- LaBi2ScO6 in P4/mmm: r2SCAN+rVV10 mass density 7.67 g/cm³, ΔE vs. competing phases 241 meV/atom, energy of cohesion 5.44 eV per atom
- Bi2Po2Te in Pnma, No. 62, (101)-oriented surface: r2SCAN+rVV10 γ_surf 0.30 J/m²
- NpIr2B2C in I4/mmm: r2SCAN meta-GGA unscreened Drude plasma energy 4.38 eV, solar energy absorption of an opaque layer 46 %, VLT (10 nm film) 25 %, mean interband ε″ (800–2500 nm) 24
- Sr4Rh2Au2CN in I4/mmm, No. 139: DFT (PBEsol) polycrystalline longitudinal sound velocity 4.036 km/s, transverse sound velocity v_t of the polycrystalline aggregate 2.211 km/s, θ_D from the mean sound velocity 263.3 K
- Te4O9 in R-3, No. 148, calculated at 300 K: r2SCAN+rVV10 median phonon group velocity (heat-carrying modes, minimum-κ direction) 1.4 km/s, median lifetime of the phonons responsible for heat conduction along the hardest heat-flow direction 22 ps
- Sr2CaO3 in P-3m1, Ca vacancy: r2SCAN with HSE06 band edges no-phonon line energy for electron trapping by the defect in charge state -1 3.44 eV, E_rel (e⁻ capture at q = -1) 0.92 eV, avg. phonon energy (e⁻ capture at q = -1) 43 meV, lower-bound estimate of the Huang–Rhys parameter S for electron trapping in charge state -1 21.6, classical barrier for nonradiative electron capture in the -1 charge state 1.73 eV, vertical emission energy for radiative electron capture by the -1 state 2.52 eV
- Cs2PdAt6 in Fm-3m, No. 225: r2SCAN+rVV10 enthalpy of formation -0.79 eV per atom
- LiTl4Pa3Se8 in R-3m, No. 166: r2SCAN+rVV10 zz component of the Li electric-field-gradient tensor in its principal axis system 0.00 ×10²¹ V/m²
- ScZr3 in P6_3/mmc, No. 194: r2SCAN meta-GGA enthalpy of formation -0.01 eV per atom
- TiMoReS6 in Cm, No. 8: optB88-vdW (remark: doubtful: it includes the strain energy of another functional's geometry) enthalpy of formation -1.14 eV per atom
- antifluorite potassium polonide: r2SCAN+rVV10 K–Po nearest-neighbor distance 3.59 Å
- Ti2Al5 in C2/m, No. 12: DFT (PBEsol) total EPC strength λ 0.275, electron mean free path at 300 K 5.634 nm
- Rb3Au2TlSb2 in Pm, No. 6: HSE06 hybrid DFT calculated minimum direct energy gap 1.14 eV, bandgap calculated with spin–orbit coupling (SOC) 0.25 eV, calculated lowest direct bandgap including spin-orbit interaction 1.05 eV
- ZnPtAs in F-43m, No. 216, lattice parameters set to MgPtAs values: r2SCAN meta-GGA lowest optical phonon frequency at Γ (imaginary shown as negative) 100.2 cm^-1, total EPC strength λ 1.180, electron mean free path at 300 K 3.231 nm
- CaMnF4 in C2/c, No. 15: r2SCAN+U Mn–F nearest-neighbor distance 2.05 Å, Ca–F nearest-neighbor distance 2.31 Å
- Fr2NpO3 in Cmc2_1, No. 36: r2SCAN+U E_VBM − E_VBM(opposite spin) 1.85 eV, absolute difference between majority- and minority-spin CBM energies 0.06 eV
- Ti2PSe2, ultrathin sheet, bilayer, parallel stacking, Se over Se: TM WF 5.33 eV
- LaPtGe2 in Cmcm: r2SCAN meta-GGA maximum phonon energy 29 meV
- CsRbAgP in P2_1/m, No. 11: MACE-MPA-0 (machine-learned potential) volume per atom 33.6 A^3/atom
- CaLa2Pd4As4 in Pmmm, No. 47: r2SCAN meta-GGA unscreened Drude plasma energy 2.33 eV, minimum principal-axis bare plasma energy ħω_p,min 2.07 eV, lowest-energy plasmon 13.56 eV, solar energy absorption of an opaque layer 54 %, VLT (10 nm film) 34 %, hyperbolic bandwidth 0.00 eV
- CaAs2O6 in P-31m, No. 162: a hybrid's calculation of manganese's light (HSE06 ΔSCF on r2SCAN+U's structure, scaled to measurement) luminescence energy of divalent manganese 2.464 eV
- BaIn(BO3)F2 in P63/m: r2SCAN meta-GGA O c-axis RMS displacement at 298 K 0.130 Å, O RMS displacement ⊥ c at 298 K 0.090 Å, F c-axis RMS displacement at 298 K 0.094 Å, F RMS displacement ⊥ c at 298 K 0.149 Å
- SrAu2Si2 in I4/mmm, No. 139: r2SCAN meta-GGA zz component of the Sr electric-field-gradient tensor in its principal axis system 3.42 ×10²¹ V/m², EFG asymmetry parameter η at the Sr site 0.00, size of the Sr NMR quadrupolar coupling C_Q 25.2 MHz, highest zero-field quadrupole resonance frequency of the Sr nuclei 4.20 MHz, zz component of the Si electric-field-gradient tensor in its principal axis system -3.43 ×10²¹ V/m², EFG asymmetry parameter η at the Si site 0.00
- ilmenite CdSnO3 in R-3, +1.5% uniaxial strain along [11-20], other dimensions held: r2SCAN meta-GGA mean NN distance 2.096 Å, shortest Sn nearest-neighbour distance 2.058 Å, longest Sn bond length in the first coordination shell 2.126 Å